| formula | space group | system | experiment | functional | remark | result |
|---|---|---|---|---|---|---|
| Ti3Ir | No. 71 | - | - | r2SCAN | - | unscreened plasma frequency 3.72 eV; Fermi velocity vF (rms) 3.11 ×10⁵ m/s; ρ0 × λ 12.0 ×10⁻¹⁶ Ω m²; minimum plasma energy ħω_p 2.99 eV; largest principal value of ωp 4.06 eV; product of resistivity and electron mean free path along the most favourable axis 9.91 ×10⁻¹⁶ Ω m² |
| PtV2Se6 | No. 12 | - | - | r2SCAN+rVV10 | - | DOS at the Fermi level (SOC included) 0.21 per eV per atom |
| MgZnGeO4 | No. 91 | at a temperature of 600 K | - | r2SCAN | - | median free path of the heat carriers 50 nm; median phonon group velocity (heat-carrying modes) 4.0 km/s; median τph (heat carriers) 10 ps |
| Ag5Zn4Ga2 | C2/m | - | - | r2SCAN | - | atomic volume 15.9 A^3/atom |
| Li2CuP | No. 194 | - | - | r2SCAN | - | E_f -0.64 eV/atom |
| K2InP2S7 | C2/m | - | - | r2SCAN+rVV10 | - | E_f -0.84 eV/atom |
| Ni3Ca/a-Al2O3 gate stack | - | - | - | r2SCAN with HSE06 band edges | a learned potential made the glass; doubtful | p-type Schottky barrier height 4.883 eV |
| LiMnSb | P4/nmm | - | - | r2SCAN+rVV10 | - | crystallographic density Dx 4.58 g/cm^3; cohesive energy per atom 3.10 eV/atom |
| Rb2Ag4S3 | C2/m | - | - | r2SCAN | - | hull distance 1 meV/atom; cohesive energy per atom 3.03 eV/atom; crystallographic density Dx 5.30 g/cm^3 |
| C26H24CuF2N4O8 | P-1 | - | - | r2SCAN+rVV10 | - | calculated Eg (direct) 2.16 eV |
| ordered Cs5.5Na0.5MgGe8 | No. 4 | (11-1) facet | - | r2SCAN | may be polar | γ_surf 0.22 J m⁻² |
| Bi2FeAlO6 | No. 4 | - | - | r2SCAN | - | calculated Eg (direct) 2.02 eV |
| VPd6Al | No. 123 | - | - | r2SCAN | - | NN Pd–Al separation 2.73 Å; Pd–Pd nearest-neighbor distance 2.73 Å; NN V–Pd separation 2.73 Å |
| Ag2MgSiS4 | No. 121 | - | - | r2SCAN | - | hole eff. mass (ab plane) 0.97 m_e; mh* along c 30 m_e |
| silver hexafluorotantalate | No. 148 | holes | - | HSE06 with spin–orbit coupling | The holes are so heavy that they may hop rather than move in bands, which the calculation assumes | S at carrier concentration 1e+18 cm⁻³ and T = 900 K 888 μV/K; S at carrier concentration 1e+19 cm⁻³ and T = 900 K 689 μV/K; S at carrier concentration 1e+20 cm⁻³ and T = 900 K 490 μV/K; S at carrier concentration 1e+21 cm⁻³ and T = 900 K 290 μV/K |
| RbK5Te3 | No. 15 | - | - | r2SCAN+rVV10 | - | hull distance 13 meV/atom; cohesive energy per atom 2.64 eV/atom; crystallographic density Dx 2.68 g/cm^3; formation enthalpy with spin-orbit coupling -1.194 eV/atom |
| Ba2NBr | No. 166 | - | - | r2SCAN+rVV10 | - | hole eff. mass (ab plane) 1.7 m_e; mh* along c 2.6 m_e |
| Sn4Sb3Te | No. 65 | I_Te defect, 1/4 substitution | - | HSE06 | - | ΔE_sub 0.01 eV |
| Z-phase TaCrN | No. 129 | ε_biax = +1% in the (100) plane, all other strains zero | - | PBEsol | - | lowest optical phonon frequency at Γ (imaginary shown as negative) 105.5 1/cm |
| SrZrN2 | R-3m | - | - | r2SCAN | - | electric field gradient Vzz at Sr -11.0 ×10²¹ V/m²; ηQ(Sr) 0.00; magnitude of the Sr quadrupole coupling constant 81.0 MHz; highest NQR transition frequency for Sr 13.5 MHz; electric field gradient Vzz at Zr 3.83 ×10²¹ V/m²; ηQ(Zr) 0.00 |
| PuHgInSb | No. 47 | - | - | r2SCAN+rVV10 | - | unscreened plasma frequency 2.19 eV; Fermi velocity vF (rms) 2.60 ×10⁵ m/s; ρ0 × λ 36.4 ×10⁻¹⁶ Ω m²; minimum plasma energy ħω_p 2.12 eV; largest principal value of ωp 2.31 eV; product of resistivity and electron mean free path along the most favourable axis 32.5 ×10⁻¹⁶ Ω m² |
| HfPdAu | No. 129 | - | - | r2SCAN | - | Bader volume averaged over Hf sites 12.8 Å^3; Bader volume averaged over Pd sites 19.0 Å^3; Bader volume averaged over Au sites 20.9 Å^3 |
| ordered HfTa1.5Nb0.5C3 | No. 164 | - | - | SevenNet-l3i5 (machine-learned potential) | - | lowest optical phonon frequency at Γ (imaginary shown as negative) 65.23 1/cm |
| NaCu2CoF6 | No. 1 | - | - | HSE06 | - | largest absolute integrated magnetization in any Co atomic sphere 2.64 μB; largest absolute integrated magnetization in any Cu atomic sphere 0.62 μB |
| CsWO2F3 | No. 74 | - | - | HSE06 | - | calculated Eg (direct) 5.81 eV; calculated band-gap energy (incl. SOC) 5.64 eV; calculated min. direct gap (incl. SOC) 5.67 eV |
| Ga2Se5 | No. 87 | free carriers (electrons) | - | HSE06 with spin–orbit coupling | - | S at carrier concentration 1e+18 cm⁻³ and T = 900 K -695 μV/K; S at carrier concentration 1e+19 cm⁻³ and T = 900 K -497 μV/K; S at carrier concentration 1e+20 cm⁻³ and T = 900 K -304 μV/K; S at carrier concentration 1e+21 cm⁻³ and T = 900 K -132 μV/K |
| LaAu3Al2 | No. 63 | - | - | r2SCAN | - | stiffness matrix element C11 119 GPa; stiffness matrix element C12 85.9 GPa; stiffness matrix element C13 76.5 GPa; stiffness matrix element C22 121 GPa; stiffness matrix element C23 70.1 GPa; stiffness matrix element C33 162 GPa |
| Y4SiSbTe2 | No. 10 | - | - | MGGAC | - | density of states within about 0.4 eV of the Fermi energy 0.274 states/eV per atom |
| delta-NaAsSe2 | - | - | a = 5.83, b = 24.27, c = 11.82 Å (diffraction, on the paper's own axes) | HSEsol | - | length of lattice vector a 5.763 Å; lattice constant b 24.201 Å; lattice constant c 11.923 Å |
| HfZrS6 | Pm | - | - | r2SCAN+rVV10 | - | spin-orbit-corrected cohesive energy E_coh 5.23 eV/atom |
| Cs6U5O12(AsO4)4 | No. 2 | - | - | r2SCAN | - | rigidity modulus 16.8 GPa; tensile modulus 43.6 GPa; lateral contraction ratio ν 0.30; crystallographic density Dx 5.56 g/cm^3; hydrostatic bulk modulus 29.8 GPa; A^U 4.2 |
| Mn3SnO8 | R-3m | - | - | r2SCAN+U | - | hole eff. mass (ab plane) 3.5 m_e; mh* along c 18 m_e |